First-principles data

We ran r2SCAN+rVV10 on Y2Bi (space group I4/mmm, no. 139) and found that its bulk modulus B is 56 GPa.
We ran r2SCAN meta-GGA on LaPd2Au2Zn (space group Cmmm, no. 65) and found that its bulk modulus B is 124 GPa.
When NiPdF5 (space group P-1) is calculated with r2SCAN+U, the bulk modulus B is 40 GPa.
We ran r2SCAN meta-GGA on Mo2Co5Rh (space group Amm2, no. 38) and found that its bulk modulus B is 233 GPa.
When ScCuSn (space group F-43m, no. 216) is calculated with r2SCAN meta-GGA, the bulk modulus B is 94 GPa.
We ran r2SCAN meta-GGA on Na3B6O10Br (space group Pnma) and found that its bulk modulus B is 46 GPa.
When HfZrNi4B4 (space group P4/mmm, no. 123) (nonmagnetic calculation) is calculated with r2SCAN meta-GGA, the bulk modulus B is 250 GPa.
We ran r2SCAN+rVV10 on In2Te (space group P-3m1, no. 164) and found that its bulk modulus B is 31 GPa.
When LaIrPtSi2 (space group P4/nmm, no. 129) is calculated with r2SCAN meta-GGA, the bulk modulus B is 166 GPa.
When FePtO4 (space group Cmmm, no. 65) is calculated with r2SCAN+U, the bulk modulus B is 200 GPa.
We ran r2SCAN meta-GGA on Mg9Sn5 (space group R-3, no. 148) and found that its bulk modulus B is 47 GPa.
We ran r2SCAN meta-GGA on Pd5Ag2Sn (space group I4/mmm) and found that its bulk modulus B is 150 GPa.
We ran r2SCAN meta-GGA on Ba3Ir2Sn4 (space group C2/m, no. 12) and found that its bulk modulus B is 44 GPa.
We ran r2SCAN meta-GGA on SnTa2O6 (space group C2/c) and found that its bulk modulus B is 125 GPa.
We ran r2SCAN meta-GGA on HfTi2Ru (space group Immm, no. 71) and found that its bulk modulus B is 150 GPa.
When HfSnS2 (space group R-3m) is calculated with r2SCAN meta-GGA, the bulk modulus B is 55 GPa.
We ran DFT (PBEsol) on KNaNb2O6 (space group Cm, no. 8) and found that its bulk modulus B is 141 GPa. Measurements on KNaNb2O6 (alloy, Amm2) find a bulk modulus of 120.3 GPa (98% dense, resonant ultrasound spectroscopy).
We ran r2SCAN meta-GGA on MoNi4Pt3 (space group I4/mmm, no. 139) and found that its bulk modulus B is 244 GPa.
When ordered Sr0.25Ca0.75O (space group Pm-3m, no. 221) is calculated with PBEsol+D3, the bulk modulus B is 111 GPa.
When Mn2Pd3Au6 (space group C2/m, no. 12) is calculated with r2SCAN meta-GGA, the bulk modulus B is 153 GPa.
When ScFeRu2B2 (space group P-6m2, no. 187) is calculated with r2SCAN meta-GGA, the bulk modulus B is 168 GPa.
We ran r2SCAN+rVV10 on SnS2 (space group Pa-3, no. 205) and found that its bulk modulus B is 88 GPa. Measurements on SnS2 (P-3m1) find a bulk modulus of 27.9 GPa.
When MnAu2In (space group Pmmm) is calculated with MACE-MPA-0 (machine-learned potential), the bulk modulus B is 94 GPa.
When Cs2SiGeH6 (space group Pm, no. 6) is calculated with DFT (PBEsol), the bulk modulus B is 11 GPa.